| composition | volume of the unit cell [Å³], measured |
|---|---|
| Pt12Si5 (α, high-temperature, Pt12Si5 type, P4/n, 68 atoms per cell) | 979 |
| Ca3SnO (antiperovskite, Pm-3m, 5 atoms per cell) | 113 |
| Y5Ge3 (D8_8 (Mn5Si3 type), P63/mcm, Z = 2, powder x-ray diffraction) | 395 |
| BaCr2O7 (C2/c, 160 atoms per cell, diffraction) | 2560 |
| Rb2BaPt2C8N8 (P4/mmm, 21 atoms per cell, 298 K, diffraction) | 423 |
| Ge (diamond, Fd-3m, 8 atoms per cell, 300 K) | 181 |
| AlNTi3 (cubic antiperovskite, Pm-3m, Z = 1) | 69 |
| YCrB4 (Pbam, Z = 4, polycrystal, powder X-ray diffraction) | 236 |
| Sr2ZnReO6 (I4/m, Z = 2, neutron diffraction) | 249 |
| ZrCl3 (P63/mcm, Z = 2) | 217 |
| AlN (2H, P63mc, Z = 2) | 42 |
| K2NiP4H8O16 (P-1, Z = 1, 293 K, diffraction) | 356 |
| GaNi (β, CsCl type, Pm-3m, Z = 1) | 24 |
| Bi4O4SeCl2 (I4/mmm, Z = 2, powder) | 410 |
| LaTiAgO4 (P4/nmm, Z = 2, diffraction) | 186 |
| V2O3 (karelianite, R-3c, hexagonal axes, 30 atoms per cell) | 302 |
| Mg2La (Cu2Mg type, Fd-3m, Z = 8) | 678 |
| Lu3InN (Pm-3m, Z = 1, diffraction) | 102 |
| K8Si46 (Pm-3n, Z = 1, single crystal) | 1090 |
| Rb2ReI6 (K2PtCl6 type, Fm-3m, Z = 4) | 1450 |
| CuH3C5I4N (P-1, Z = 2, 223 K, diffraction) | 566 |
| Sm2CuO4 (I4/mmm, 14 atoms per cell, 295 K, X-ray powder diffraction) | 184 |
| YbPb (P4/mmm, Z = 1, diffraction) | 57 |
| ZnO (P63mc, 4 atoms per cell, diffraction) | 47 |